C15 TaV2 [Fd-3m] | r2SCAN | average on-site IFC (Ta) 181 N/m | average on-site IFC (V) 153 N/m
Ba1 O9 Pu2 Rb3 [Cm] | r²SCAN+U | net spin moment μS from a spin-orbit calculation 0.92 μB per formula unit
Bi1 Nb1 O4 [C2/c] | HSE06 | calculated smallest direct gap 3.872 eV [experiment: Bi1 Nb1 O4 (P-1): band gap 3.36 eV (powder, diffuse reflectance)]
CsIn4Br5 [I4/mmm] | r²SCAN+rVV10 | CBM effective mass 0.51 m₀
In5 Sn4 Sr2 [C2/m] | r2SCAN | color coordinate L* 85 | CIELAB a* 1 | colour coordinate b* -1 | chroma C* 1
rhombohedral ferric oxide (01-12)/rhombohedral magnesium titanate (01-12), lattice match 2 | r²SCAN+rVV10 | ideal work of separation (W_sep) 2.77 J/m2 | shortest distance across the interface 1.90 Å | potential step due to the interface dipole 0.468 eV
Au3Ag [Cmmm] | PBEsol | formation energy 0.0 eV per atom
Bi1 Cu1 F5 [C2/c] | r2SCAN | density of states effective mass for electrons 10 m₀ | effective conduction band density of states (300 K) 8.1e+20 per cm³ | ΔE to next CB (same spin) 0.00 eV | effective hole mass 6.9 m₀ | hole DOS mass mdh 9.9 m₀ | VB effective density of states at 300 K 7.8e+20 per cm³